Sr5Se4S (space group I4/mmm) by r²SCAN+rVV10 => bulk modulus 48 GPa
TiSiGe (space group Pm) by r2SCAN => bulk modulus 125 GPa
Fe6BSiGe (space group P-6) by PBEsol => bulk modulus 212 GPa
Ba2Zn3 (space group P-3m1) by PBEsol => bulk modulus 23 GPa
InSbS (space group Pnma) by r²SCAN+rVV10 => bulk modulus 32 GPa
B2 RuGa by PBEsol => bulk modulus 228 GPa
Ni7Cu2 (space group P-31m) by PET-OMat-S (machine-learned potential) => bulk modulus 193 GPa
Ba8Pd5Au (space group I-4) by r2SCAN => bulk modulus 26 GPa
La6SbSe5 (space group C2/m) by r²SCAN+rVV10 => bulk modulus 72 GPa
Zr2Si (space group I4/mcm) by r2SCAN => bulk modulus 132 GPa
In2S2Se (space group R-3m) by rev-vdW-DF2 => bulk modulus 39 GPa
Ga2TeSe4 (space group I4/m) by PBEsol => bulk modulus 23 GPa
SrZrO3 (space group Pnma) by r2SCAN => bulk modulus 160 GPa [measured: bulk modulus = 157 GPa (powder, quoted from McKnight et al. and Knight and Bull)]
Ca5CuZn4 (space group P4/mmm) by r2SCAN => bulk modulus 37 GPa
La5Ni2Al3 (space group Cmcm) by r2SCAN => bulk modulus 52 GPa
B2 TmIn by r2SCAN => bulk modulus 64 GPa
Hf6VAs2 (space group P-62m) by PET-MAD-S 1.6 (machine-learned potential) => bulk modulus 127 GPa
K2AgCuTe2 (space group P-6m2) by PET-MAD-S 1.6+D3(BJ) (machine-learned potential) => bulk modulus 30 GPa
Nb2S (space group P4/nmm) by r2SCAN => bulk modulus 74 GPa
Pr12Re5C15 (space group P-62m) by r2SCAN => bulk modulus 117 GPa
ZnSc2O (space group R3m) by SevenNet-l3i5 (machine-learned potential) => bulk modulus 141 GPa
ZrScP4 (space group P6/mmm) by HSE06 => bulk modulus 114 GPa
PdPtAl (space group Pnma) by r2SCAN => bulk modulus 201 GPa
Mg6PdAg2 (space group P-3m1) by r2SCAN => bulk modulus 60 GPa
MgCdZnTe3 (space group P1) by MACE-MPA-0+D3(BJ) (machine-learned potential) => bulk modulus 44 GPa
W2GaC (space group R-3m), using the Nb2GaC cell parameters by SevenNet-0 (machine-learned potential) => bulk modulus 47 GPa
CrSnV3Te8 (space group R3m) by r²SCAN+rVV10 => bulk modulus 44 GPa
SrSCl (space group Immm) by r²SCAN+rVV10 => bulk modulus 35 GPa
γ-Sn3N4 by B3LYP => bulk modulus 174 GPa [measured: bulk modulus = 158 GPa (powder, high-pressure X-ray diffraction in argon)]
PbLa2SnO6 (space group R3) by HSE06 => bulk modulus 93 GPa
Zr5Ni4Al (space group P4/m) by MACE-MPA-0 (machine-learned potential) => bulk modulus 118 GPa
InGaPSb (space group P2221) by optPBE-vdW => bulk modulus 48 GPa